Simulation summary

C11H10ClNO3 (P2_1) | r²SCAN with spin–orbit coupling | valence-band spin splitting 1 meV | conduction-band spin splitting 0.00 meV
BiGa2O6As (C2/c) | r²SCAN | energy above the convex hull 70 meV/atom | cohesive energy 4.43 eV per atom | volumetric mass density 6.17 g/cc | formation energy with SOC -1.593 eV per atom
PbBi2Te2Se2 (R-3m) | r²SCAN+rVV10 shifted to the HSE06 gap | long-wavelength refractive index 4.36 | ε_∞ 19.1 | index of refraction at 589 nm 6.34 | long-wavelength birefringence 0.178 | birefringence at 589 nm 1.072 | threshold energy for direct absorption of 1 per micrometer 1.19 eV
WO3 (P4/nmm) | rev-vdW-DF2 | volume 14 Å³ per atom [experimental value: volume 13.83 Å³/atom (diffraction)]
NpPbLi2Cl8 (P-1) | r²SCAN+U | Np magnetic moment 2.87 μB
ScY3O6 (Ia-3), Sc 2p3/2 | HSE06 | E_B referred to the valence-band maximum (VBM) 398.06 eV
GaInZn2MgO6 (Pm), (001) in-plane biaxial strain of +1.5% | PET-OMat-S (machine-learned potential) | volume 13 Å³ per atom
InP4N7 (Pmn21), at 300 K | r²SCAN | phonon frequency at 50% of cumulative κ_lat (grain size 100 nm) 247 cm^-1 | phonon frequency at 90% of cumulative κ_lat (grain size 100 nm) 463 cm^-1
Ba3SeF3 (R-3) | r²SCAN+rVV10 | barium electric field gradient (V_zz) 4.97 ×10²¹ V/m² | EFG asymmetry (Ba) 0.52 | absolute value of the nuclear quadrupole coupling constant of barium 28.3 MHz | highest Ba NQR frequency 14.8 MHz | selenium electric field gradient (V_zz) 2.00 ×10²¹ V/m² | EFG asymmetry (Se) 0.00
ilmenite-type TiMgO3, hole carriers | r²SCAN with spin–orbit coupling | Seebeck coefficient at 900 K and a carrier concentration of 1e+18 cm⁻³ 905 uV/K | Seebeck coefficient at 900 K and a carrier concentration of 1e+19 cm⁻³ 706 uV/K | Seebeck coefficient at 900 K and a carrier concentration of 1e+20 cm⁻³ 508 uV/K | Seebeck coefficient at 900 K and a carrier concentration of 1e+21 cm⁻³ 309 uV/K
HfZr2O (C2/c), (010) surface | r²SCAN | work function φ 3.6 eV
Zn3IrTi (P2_1/m) | r²SCAN | density of states at the Fermi level 0.34 per eV per atom
AlLiK2H6 (R-3m) | r²SCAN | K 3p orbital occupancy per atom 6.0 | potassium 3p band centre (filled states only, valence band top at zero) -13.11 eV | Al 3p orbital occupancy per atom 2.2 | aluminum 3p band centre (filled states only, valence band top at zero) -2.90 eV | H 1s orbital occupancy per atom 1.4 | hydrogen 1s band centre (filled states only, valence band top at zero) -2.19 eV
AlZr2Sc3 (Cmmm) | r²SCAN | bulk modulus 74 GPa
PtNi2 (Cmcm) | r²SCAN with spin–orbit coupling | MCA constant 3.31 MJ/m³ | E_MAE 0.38 meV per magnetic atom | anisotropy field B_a 13 T | magnetic hardness parameter κ 3.24 | theoretical maximum energy product 79 kJ/m³ | spin contribution to the magnetization 0.63 T
GaBi6O12 (R-3) | HSE06 | largest absolute integrated magnetization in any O atomic sphere 0.24 μB
Ga3Co2Sc (Cmcm) | r²SCAN (remark: metallic, and in good metals electrons carry most of the heat) | bulk-to-shear modulus ratio 2.14 | longitudinal wave speed c_L 5.14 km s⁻¹ | shear-wave speed c_s 2.76 km s⁻¹ | Debye sound velocity v_D 3.08 km s⁻¹ | characteristic Debye temperature Θ 375 K | minimum lattice thermal conductivity κ_min 0.99 W m-1 K-1
Cr2ScGeS6 (R3) | r²SCAN | net magnetization 0.5 μB/atom
GaAl3Te6 (Pnma), no spin | r²SCAN+rVV10 | volumetric mass density 4.85 g/cc | cohesive energy 3.38 eV per atom
AlLaBa2Te5 (Cmc2_1) | r²SCAN+rVV10 | first moment of the normalized barium partial phonon density of states 79 cm^-1 | first moment of the normalized lanthanum partial phonon density of states 103 cm^-1 | first moment of the normalized aluminum partial phonon density of states 257 cm^-1 | first moment of the normalized tellurium partial phonon density of states 91 cm^-1
SnAu2K2S4 (P-1), hole carriers | HSE06 with spin–orbit coupling | Seebeck coefficient at 600 K and a carrier concentration of 1e+18 cm⁻³ 610 uV/K | Seebeck coefficient at 600 K and a carrier concentration of 1e+19 cm⁻³ 412 uV/K | Seebeck coefficient at 600 K and a carrier concentration of 1e+20 cm⁻³ 220 uV/K | Seebeck coefficient at 600 K and a carrier concentration of 1e+21 cm⁻³ 62 uV/K
Na4HgP2 (R-3m), interstitial P, in the growth that favours it most | r²SCAN+rVV10 with HSE06 band edges | formation energy in the +3 charge state with the Fermi level at the valence band maximum 1.47 eV | formation energy in the +2 charge state with the Fermi level at the valence band maximum 0.96 eV | formation energy in the +1 charge state with the Fermi level at the valence band maximum 0.91 eV
Cu5AgNi(1 0 0) slab (I4mm), 6.6 Å slab | LDA (remark: doubtful: it includes the strain energy of another functional's geometry) | surface energy 2.0 J m-2
PtS2(0001) covered by PbF2(111) | r²SCAN+rVV10 | interfacial work of separation 0.279 J m-2 | closest atomic contact across the interface 3.00 Å | dipole-induced potential shift at the interface 0.176 eV
BiMg2O2(PO4) (Pnma), Mg vacancy, site 4c at 0.41 0.25 0.8, in the growth that favours it most | r²SCAN with HSE06 band edges (remark: further charges may be stable) | formation energy (E_F = E_g/2) 1.65 eV
C8H14N4O6P2 (P-1) | r²SCAN+rVV10 | energy above the convex hull 205 meV/atom | cohesive energy 4.66 eV per atom | volumetric mass density 1.75 g/cc
PBr5 (Pmmn) | r²SCAN+rVV10 | net magnetization 0.0 μB/atom
Ga4GeO8(001) covered by ZnSnSb2(110) | r²SCAN+rVV10 | interfacial work of separation 0.958 J m-2 | closest atomic contact across the interface 1.96 Å | dipole-induced potential shift at the interface -1.28 eV
MgBa4Ge2N6 (Fddd) | r²SCAN | ε_∞ 5.61 | ionic part of the relative permittivity 25.1 | refractive index (RI) 2.37 | Δn 0.105 | reflectance R (hν < E_g) 0.165 | high-frequency polarizability α_∞ 34.8 Å³ per formula unit
Ru2Y2La (P4/mbm) | r²SCAN | bare plasma frequency ω_pl 3.14 eV | rms electron group velocity at E_F 4.32 ×10⁵ m/s | product of electrical resistivity ρ and carrier mean free path λ 22.7 ×10⁻¹⁶ Ω m² | ω_p,min 2.66 eV | max. plasma freq. 3.93 eV | ρ × λ (best axis) 15.3 ×10⁻¹⁶ Ω m²
In4AuBa2Ge3 (P-4m2) | r²SCAN | density of states at the Fermi level 0.33 per eV per atom
Mg2K3F7 (I4/mmm), (001) in-plane biaxial strain of -3% | HSE06 | calculated energy gap 9.3 eV